With r²SCAN, we obtain for BaAu9Zn3 (C2/m) a DOS(E$_F$) (with SOC) of 0.29 per eV per atom.

With r²SCAN, we obtain for Ba$_6$Sr$_2$Pd (Fm$\bar{3}$m, no. 225) a logarithmic volume derivative of the magnetic moment of -0.30 and a bulk modulus (K) of 10.3 GPa.

Calculations on Y$_4$Pt$_3$ (R$\bar{3}$, no. 148) with r²SCAN yield a formation energy from the elements of -1.17 eV atom⁻¹.

With r²SCAN, we obtain for NaSrAlF$_6$ (P312, no. 149) a lowest ω$_{opt}$(Γ) (< 0 if imaginary) of 41.98 cm-1.

With r²SCAN, we obtain for Li$_4$Yb(BO$_3$)$_2$ (Pnnm, no. 58) a V/N of 10.0 Å³ per atom.

Calculations on LiTaRuPb (F$\bar{4}$3m, no. 216) with PBEsol yield a directionally averaged hole effective mass (harmonic mean) of 0.605 m0, a G$_{Hill}$ of 62.43 GPa, a modulus of elasticity (Hill average) of 166.0 GPa, a second-order elastic constant C$_{11}$ of 221.4 GPa and a second-order elastic constant C$_{12}$ of 132.6 GPa.

Calculations on K$_2$HgSiSSe$_3$ (Cm, no. 8) with HSE06 yield a computed lowest direct band-gap energy E$_{dir}$ of 2.027 eV.

With r2SCAN+rVV10, we obtain for an InSn$_2$I$_5$(211) slab (I4/mcm, no. 140) a surface formation energy of 0.23 J m-2.

With r2SCAN+rVV10, we obtain for LiTc$_2$Br$_8$ (P1, no. 1) an effective electron mass at 7° to the a* axis of 2.9 m0 and an effective mass of electrons at an angle of 6° to the crystallographic b axis of 4.3 m0.

With r²SCAN, we obtain for BaZnF4 (Cmcm) a V/N of 14.5 Å³ per atom. In the lab, BaZnF4 (Cmc21) shows a volume of 14.81 Å³/atom (100 K, diffraction).

With PBEsol, we obtain for Nb$_8$FeCo$_7$Si$_8$ (P$\bar{4}$m2, no. 115) (far pair) (remark: doubtful) a total magnetic moment per cell of 0.350 μB, a largest on-site spin moment of 0.099 μB and a binding energy E$_b$ of the defect pair (negative for attraction) of 0.002 eV.

Calculations on hole carriers in Ag$_2$SO$_3$ (P2$_1$/c, no. 14) with HSE06 + spin-orbit coupling yield a Seebeck coefficient at 900 K and a carrier concentration of 1e+18 cm⁻³ of 753 uV/K, a Seebeck coefficient at 900 K and a carrier concentration of 1e+19 cm⁻³ of 554 uV/K, a Seebeck coefficient at 900 K and a carrier concentration of 1e+20 cm⁻³ of 357 uV/K and a Seebeck coefficient at 900 K and a carrier concentration of 1e+21 cm⁻³ of 167 uV/K.

With r2SCAN+rVV10, we obtain for Ge$_2$Sb$_2$Te$_5$ (0001) [P$\bar{3}$m1]/GeSe (001) [Pnma] a work of separation (WoS) of 0.26 J m-2, a shortest distance across the interface of 3.20 angstrom and an interface dipole potential step ΔV of -0.05 eV.

Calculations on monoclinic CsLiSO$_4$ with r²SCAN yield a hull distance of 0.0 meV atom⁻¹, a cohesive energy per atom of 4.43 eV atom⁻¹ and a density ρ of 3.44 g/cm³.

Calculations on a film of Nb$_2$AlC on 6H-SiC (0001) with r²SCAN yield an interfacial energy of 0.51 J m-2.

Calculations on BaGe$_7$N$_{10}$ (Pc, no. 7) with HSE06 yield a computed bandgap energy of 3.82 eV.

With r2SCAN+D4, we obtain for BiSe$_2$ (R$\bar{3}$m, no. 166) a formation energy from the elements of -0.18 eV atom⁻¹.

Calculations on Si(001)/TiN(001) heterointerface with Te atoms occupying Si sites (1.35×10¹⁴ per cm²) with r²SCAN (remark: the reference site may not be converged; a lone dopant may differ; an idealized interface; this method failed its lab check) yield an E(impurity at interface) − E(impurity in bulk Si) of -2.94 eV.

Calculations on M-YTaO4 (C2/c) (+2% uniaxial strain along [100]) with r²SCAN yield a lowest ω$_{opt}$(Γ) (< 0 if imaginary) of 103.9 cm-1.

With r2SCAN+rVV10, we obtain for FeTiTe2 (Pmna) a computed band gap with SOC of 0.00 eV.

With r²SCAN, we obtain for EuOsO$_4$ (P$\bar{1}$, no. 2) a DOS at E$_F$ of 0.46 per eV per atom.

With r²SCAN, we obtain for ScPd$_2$ZnGa$_2$ (P$\bar{3}$m1, no. 164) an unscreened Drude ħω_p of 5.72 eV, a lowest of the three principal unscreened plasma energies of 5.33 eV, a lowest volume plasmon energy E$_p$ of 13.64 eV, a plasmonic figure of merit −ε′/ε″ at 633 nm of 0.89, a total solar absorptance of an opaque surface of 34 % and a visible light transmittance of a 10 nm film of 41 %.

With r2SCAN+rVV10, we obtain for CsTaSBr$_4$ (C2, no. 5) a hull distance of 26 meV atom⁻¹, a cohesive energy per atom of 3.96 eV atom⁻¹, a density ρ of 4.91 g/cm³ and an E$_{form}$ (SOC) of -1.373 eV atom⁻¹.

With r²SCAN, we obtain for Cu$_3$Ag$_5$ (P4mm, no. 99) a volume-specific absorption cross-section σ$_{abs}$/V of a small sphere in H₂O (400–700 nm) of 35 μm²/μm³ and a volume-specific absorption cross-section σ$_{abs}$/V of a small sphere in H₂O (700–1350 nm) of 0.60 μm²/μm³.

Calculations on K$_2$NbI$_2$Br$_4$ (C2/m, no. 12) with HSE06 yield a computed minimum direct energy gap of 1.55 eV.

Calculations on CsAuCl$_2$ (P6$_3$/mmc, no. 194) with r2SCAN+rVV10 yield a Cs 5p orbital occupancy per atom of 6.0, a VBM-referenced center of mass of the occupied Cs 5p partial DOS of -6.70 eV, an Au 5d orbital occupancy per atom of 9.6, a VBM-referenced center of mass of the occupied Au 5d partial DOS of -1.47 eV, a Cl 3p orbital occupancy per atom of 5.6 and a VBM-referenced center of mass of the occupied Cl 3p partial DOS of -2.09 eV.

With HSE06, we obtain for Sn2Sb2Se5 (Pnma) a formation energy from the elements of -0.32 eV atom⁻¹. In the lab, Sn2Sb2Se5 (phase not stated) shows a formation enthalpy of -338.6 kJ/mol (298 K, EMF).

Calculations on ZrS2 (R-3m) (+1% biaxial strain in the (0001) plane) with rVV10 yield a lowest ω$_{opt}$(Γ) (< 0 if imaginary) of 20.13 cm-1.

With r2SCAN+rVV10, we obtain for Zn(IO$_3$)(OH) (Cc, no. 9) an O 2p orbital occupancy per atom of 5.0 and a VBM-referenced center of mass of the occupied O 2p partial DOS of -2.65 eV.

Calculations on KBi (P2$_1$/c, no. 14) with r2SCAN+rVV10 yield a hull distance of 0.0 meV atom⁻¹, a cohesive energy per atom of 2.21 eV atom⁻¹, a density ρ of 5.22 g/cm³ and an E$_{form}$ (SOC) of -0.486 eV atom⁻¹.

Calculations on Cs2Tl2MnCl6 (C2/m) with r2SCAN+U+rVV10 yield an average volume of cesium atoms by Bader partitioning of 37.3 Å^3, an average volume of thallium atoms by Bader partitioning of 33.3 Å^3, an average volume of manganese atoms by Bader partitioning of 11.6 Å^3 and an average volume of chlorine atoms by Bader partitioning of 32.4 Å^3.

Calculations on substitutional C on the Bi site ($\mathrm{C_{Bi}}$) in La$_3$Cu$_3$Bi$_4$ (I$\bar{4}$3d, no. 220) with HSE06 yield a transition level ε(0/-) measured from the VBM of 0.01 eV and a transition level ε(0/-) measured down from the CBM of 0.52 eV.